BrPPt (P3m1), 2D sheet, 2 layers
functional: PBE+D3(BJ)
cleaving energy: 0.40 J/m^2

AgP₂Sn₂ (R3̄m)
functional: rev-vdW-DF2
E_f: 0.07 eV per atom

alpha-tin, -1.2% biaxial strain in the (111) plane
functional: SevenNet-l3i5 (machine-learned potential)
strain energy Es: 0.915 meV atom⁻¹
direction-averaged in-plane stress σip (positive for tension): -0.335 GPa

MgGeN₂ (magnesium germanium nitride) (R3̄m), -1.5% biaxial strain in the (0001) plane
functional: PW91
calculated energy band gap: 2.37 eV
observed: MgGeN2 (Pna21): band gap 4.28 eV (film, optical transmittance)

Ba5TlGe2 (I4/mcm)
functional: DFT (r2SCAN)
atomic volume: 41.1 Å³ per atom

ClLi₃S (Pmc2₁)
functional: hybrid DFT (HSE06)
calculated energy band gap: 4.80 eV

N₂ScY (P3m1)
functional: DFT-LDA
lowest ω_opt(Γ) (< 0 if imaginary): 228.8 cm⁻¹
orientationally averaged electronic relative permittivity εr,∞: 7.253
static refractive index n(0) averaged over directions: 2.693

La5MgPtCu (Amm2)
functional: DFT (PBE)
net spin moment: 0.00 Bohr magnetons per atom

CsRbNa2O4 (P-3m1), temperature: 300
functional: PET-OMAD, anharmonic (SCPH), static frequency at 300 K (on a structure that the potential relaxed and DFT didn't)
static SCPH frequency of the lowest zone-center optical mode at 300 K using an MLIP: 49 cm⁻¹

c-boron nitride, at 20 GPa
functional: DFT (PBEsol)
Hill-averaged shear modulus GH: 421.6 GPa
Hill-averaged Young's modulus: 967.8 GPa
elastic stiffness c11: 881.6 GPa
elastic stiffness c12: 246.0 GPa
elastic stiffness c44: 509.4 GPa
observed: BN (F-43m) at ambient pressure: C44 480 GPa; BN (cubic (c-BN), F-43m) at ambient pressure: C11 820 GPa; BN (cubic, F-43m) at ambient pressure: shear modulus 409 GPa (isotropic average), C12 190 GPa (298 K); BN (zincblende, F-43m) at ambient pressure: Young's modulus 833 GPa

S₅SeSn₂Ta, neutral tin-on-sulfur antisite defect (site 3 of 3) in a sheet, 36-atom cell
functional: DFT (PBEsol)
remark: doubtful
work function φ: 5.52 eV

NbOCl2 (C2)
functional: DFT (PBE)
net spin moment: 0.00 Bohr magnetons per atom